- orthorhombic LaInO3 in Pnma, Mg on La's site: r2SCAN with HSE06 band edges no. of unpaired electrons for defect charge +1 0.00, no. of unpaired electrons for defect charge 0 1, no. of unpaired electrons for defect charge -1 0.00
- Pd2InS3 in P-3m1: r2SCAN reflectance at 450 nm 50 %, reflectance at 550 nm 44 %, reflectance at 633 nm 41 %, reflectance at 650 nm 41 %
- C₂V₅ in C2/m, (131̄) slab: r2SCAN vacuum work function 3.70 eV
- Br₇Mn₂Rb₃ in I4/mmm: r2SCAN+U+rVV10 (remark: has imaginary modes) most negative vibrational frequency of the lattice -10 cm⁻¹, high-frequency edge of the phonon DOS 212 cm⁻¹, zone-center wavenumber νLO of the highest longitudinal mode 212 cm⁻¹
- BaMg₂O₇Ti₂ in Imm2, (010) slab, terminated by TiO₂ over BaO, from the bulk band edges: HSE06 conduction band minimum below the vacuum level 3.24 eV
- FeIr₂Rh₉ in P4/mmm: r2SCAN formation enthalpy -0.04 eV/atom
- Br₃Cs₃Ge₂I₄ in Immm: r2SCAN+rVV10 Vzz at the Ge nucleus -2.44 ×10²¹ V/m², EFG asymmetry parameter η at the Ge site 0.81, unsigned quadrupole coupling constant (QCC) of Ge 11.5 MHz, highest-frequency Ge NQR line 1.82 MHz
- Al₂C₂Ca in P3̄m1: HSE06 + SOC intrinsic σ/τ along the a axis at 900 K 0.0012 ×10¹⁸ per Ω m s, undoped conductivity σ along lattice vector c divided by scattering time τ at 900 K 0.00051 ×10¹⁸ per Ω m s
- Sm2Te2S in Cmcm: r2SCAN+rVV10 shifted to the HSE06 gap (remark: 4f levels left out) calculated offset of the absorption onset above the band gap 1.27 eV, direct absorption edge (α = 10 μm⁻¹) 2.15 eV, direct-transition absorption coefficient α(589 nm) 9.0 per μm, ideal solar cell efficiency for a 0.5 μm thick absorber with direct absorption only 6.6 %
- 2H-barium manganite in P6₃/mmc: r2SCAN+U (remark: without LO-TO splitting) highest optical phonon frequency at Γ 667 cm⁻¹ [observed: highest zone-centre phonon 663 cm⁻¹ (powder, 300 K, IR reflectivity)]
- CoMn₂Po₃ in P6₃/mmc: r2SCAN total magnetic moment per atom 1.83 μB per atom
- O₅Y₂Zr in Pnma: r2SCAN electron band mass 0.79 m₀